Calculated properties

eta-AuSn4 [Ccce] / vdW-DF-cx / length of lattice vector a: 6.553 Å / unit-cell edge length b: 11.732 Å / c: 6.528 Å [experimental value: a = 6.516 Å (298 K, Bond X-ray diffractometry, on the paper's own axes)]